Computed values

r2SCAN run on wolframite-type InVO4 (space group P2/c) finished: atomic volume = 11.0 A^3/atom; vs experiment: InVO4 (Cmcm): volume = 13.53 Å³/atom (diffraction)
PET-MAD-S 1.6 (machine-learned potential) run on MgPt5Ag2 (space group I4/mmm) finished: atomic volume = 15.8 A^3/atom
r2SCAN run on ordered Ta0.5Nb2.5Mo2 (space group P4/mmm) finished: atomic volume = 16.9 A^3/atom
r2SCAN run on K3Pd2O4 (space group Cmcm) finished: atomic volume = 17.6 A^3/atom
PBEsol run on NiAuZn10 (space group Imm2) finished: atomic volume = 13.6 A^3/atom
r2SCAN run on FeAl5Cd (space group Ama2) finished: atomic volume = 15.6 A^3/atom
HSE06 run on Zr2Ga (space group I4/mcm) finished: atomic volume = 20.3 A^3/atom; vs experiment: volume = 20.39 Å³/atom (diffraction)
PBEsol run on Al2O3 (space group R3m) finished: atomic volume = 9.1 A^3/atom; vs experiment: Al2O3 (R-3c): volume = 8.50 Å³/atom (diffraction)
r2SCAN run on VMo (space group Pm-3m), 1 + 1 superlattice finished: atomic volume = 14.3 A^3/atom
r2SCAN+U run on ordered Ba0.5Sr0.5Cu6O4 (space group P3_121) finished: atomic volume = 15.4 A^3/atom
r2SCAN run on BaPu2F8 (space group P-1) finished: atomic volume = 15.4 A^3/atom
PBEsol run on wurtzite CdS, +4.5% biaxial strain in the (0001) plane finished: atomic volume = 25.8 A^3/atom; vs experiment: unstrained CdS (P63mc): volume = 25.12 Å³/atom (diffraction)
vdW-DF-cx run on BaAs2H8 (space group C2/m) finished: atomic volume = 15.4 A^3/atom
PBEsol+D3 run on Na2SrGeI6 (space group R3) finished: atomic volume = 36.8 A^3/atom
revTPSS run on KAlS2 (space group I-4m2) finished: atomic volume = 22.8 A^3/atom
r2SCAN+U run on Cs2LiNpCl6 (space group Fm-3m) finished: atomic volume = 30.4 A^3/atom